First-principles data

With r2SCAN+rVV10, we obtain for trigonal CsNa₂Sn₃Sb₃ (cesium sodium tin antimonide) [P3m1] a bulk elastic modulus of 26 GPa.
With r2SCAN+rVV10, we obtain for C18H20CuN4O6 [P-1] a bulk elastic modulus of 14 GPa.
Calculations on triclinic In₅GeSb₃Te [P1] with r2SCAN+rVV10 yield a bulk elastic modulus of 45 GPa.
Calculations on rock salt SmBi with r2SCAN+rVV10 yield a bulk elastic modulus of 59 GPa. In experiments on SmBi (Fm-3m), the bulk modulus is 68 GPa (synchrotron powder XRD under pressure at room temperature).
Calculations on rhombohedral Ta₂Ru₃Si₂ (tantalum ruthenium silicide) [R3m] with r²SCAN yield a bulk elastic modulus of 249 GPa.
Calculations on ZrTaS4 [P2/m] with r2SCAN+rVV10 yield a bulk elastic modulus of 44 GPa.
With GGA-PBEsol, we obtain for tetragonal intermetallic TaNb₃W₂Zn₂ [I4mm] a bulk elastic modulus of 201 GPa.
With r2SCAN+rVV10, we obtain for triclinic Ba₁₁Ta₆S₂₆ (barium tantalum sulfide) [P1] a bulk elastic modulus of 41 GPa.